formula	symmetry	case	functional	remark	result	experimental value
HfO4Zr	#115	+4.5% biaxial strain in the (001) plane, other dimensions held	GGA-PBEsol	-	mean distance to the nearest neighbour 2.104 Å; shortest distance from Hf to its first shell of neighbours 2.100 Å; longest distance from Hf to its first shell of neighbours 2.100 Å	-
CdS	Cmc21	-	HSE06@PBE	-	computed band gap 2.11 eV	CdS (hexagonal): band gap 2.5 eV (direct, bulk)
CaLi	#123	-	GGA-PBEsol	doubtful: the cell and its end members may not have kept one structure	energy of mixing from Ca and Li in the Fm-3m structure 13.25 meV/atom	-
CuHf5Re4	#129	-	r²SCAN	-	density 16.34 g/cm³; cohesive energy 6.91 eV/atom; states at Fermi level 0.66 per eV per atom	-
TiO(OH)2	Imm2	-	r2SCAN+rVV10	-	volume 8.8 Å³/atom	-
FeO4Rh	#109	-	r2SCAN+U	-	density 6.01 g/cm³; energy above competing phases 76 meV/atom; states at Fermi level 0.26 per eV per atom	-
KF	Fm-3m	-	HSE06@PBE	-	computed band gap 8.45 eV	band gap 10.7 eV (rocksalt)
CCaN2	#166	at 2 GPa	GGA-PBEsol	-	elastic constant C13 66.47 GPa; elastic constant C33 230.9 GPa; elastic constant C44 2.76 GPa; Poisson's ratio (Hill average) 0.412	-
cuprite Cu2O	-	-	GGA-PBEsol	-	shear modulus (Hill average) 5.70 GPa; Young's modulus (Hill average) 16.86 GPa; elastic constant C44 4.76 GPa	shear modulus 10.35 GPa (cuprite), Young's modulus 30.1 GPa, C44 12.1 GPa (pulse-echo)
CNNb2	#123	-	GGA-PBEsol	doubtful	elastic constant C13 141.5 GPa	-
HfN4W2Zr	#187	1 + 1 superlattice	MACE-MPA-0 (machine-learned potential)	-	energy of formation -0.77 eV/atom	-
WSe2 with 10% WS2, doped with 10^19.33 cm⁻³ Nb, grown at 800 °C with anion share 0	-	-	HSE06 defect energies in mass action	-	log10 of the holes per cm³ 18.45; log10 of the solubility per cm³ 20.36; supersaturation -0.530 eV	-